Computed values

YPt₄In (F4̄3m) / r2SCAN / absorption of a small sphere in water (400 to 700 nm): 13 μm²/μm³ / absorption of a small sphere in water (700 to 1350 nm): 4.6 μm²/μm³
silicon monotelluride (R3m) / r²SCAN+rVV10 / shear modulus: 39 GPa / Young's modulus: 91 GPa
NOCl (P21/c), at 4 GPa / PET-MAD-S 1.6+D3(BJ) (machine-learned potential) / volume: 15.6 Å³ per atom
Ba₈P₄SO (C2/m) / PBEsol (remark: doubtful) / mean electron mass: 0.49 electron masses
LiY₂AgS₄ (P2/m) / r2SCAN / energy above hull: 20 meV/atom / cohesive energy: 4.89 eV/atom / density: 4.15 g/cm³
HfNiAl (P6̄2m), (101̄0) surface, 11.8 Å film / r2SCAN / mean distance to the nearest neighbour: 2.517 Å / distance between the film's outermost nuclei: 10.48 Å / shortest distance between two atoms: 2.407 Å
ScZrCu₃ (C2/m) / r2SCAN / plasma frequency: 2.28 eV / rms Fermi velocity: 2.73 ×10⁵ m/s / resistivity times mean free path: 27.0 ×10⁻¹⁶ Ω m² / lowest plasma frequency: 1.94 eV / highest plasma frequency: 2.50 eV / resistivity times mean free path along best axis: 22.0 ×10⁻¹⁶ Ω m²
rhombohedral barium titanium oxide, +0.5% uniaxial strain along [11-20] / rigid-ion Morse (force field) (remark: doubtful) / volume: 12.9 Å³ per atom [measured: unstrained BaTiO3 (R3m): volume = 12.84 Å³/atom (diffraction)]
NbS4 (C2/c), Br on S's site, site 8f at 0.01 0.15 0.02, in the growth that favours it most / r²SCAN+rVV10 with HSE06 band edges (remark: further charges may be stable) / formation energy with Fermi level at valence band top (charge 0): 1.73 eV / formation energy with Fermi level at valence band top (charge -1): 1.94 eV
CaGe(PO₄)₂ (C2/c) / r2SCAN / volume: 11.5 Å³ per atom [measured: volume = 11.48 Å³/atom (293 K, diffraction)]
wurtzite silicon carbide, holes in the valence band / r²SCAN + spin-orbit coupling / highest power factor over relaxation time (300 K): 11 ×10¹⁰ W/(m K² s) / highest power factor over relaxation time (600 K): 36 ×10¹⁰ W/(m K² s) / highest power factor over relaxation time (900 K): 65 ×10¹⁰ W/(m K² s)
Ba3NiRu2O9 (P63/mmc), (10-11) surface, ending in BaO over half a plane of Ni and BaO, from the bulk band edges / r²SCAN+U / surface electron affinity: 2.47 eV
Li₄Ni₃Ti₃Sb₂O₁₆ (C2/m) / r²SCAN+U / density: 4.62 g/cm³ / energy above competing phases: 52 meV/atom
Ba₄AgAu₂ (Pnma) / r2SCAN / field gradient Vzz (Ag): -2.61 ×10²¹ V/m² / field gradient's asymmetry (Ag): 0.71
LaAgTa₂O₇ (I4̄m2) / r2SCAN (remark: signs depend on the cell's orientation) / ions' part of the Pockels coefficient (r51): -1.55 pm/V / ions' part of the Pockels coefficient (r13): -1.16 pm/V
Y6CuBi2 (P-62m) / r²SCAN+rVV10 / states at the Fermi level per eV per atom of its element (Y 4d): 0.76 / states at the Fermi level per eV per atom of its element (Cu 3d): 0.14 / states at the Fermi level per eV per atom of its element (Bi 6s): 0.013 / states at the Fermi level per eV per atom of its element (Bi 6p): 0.096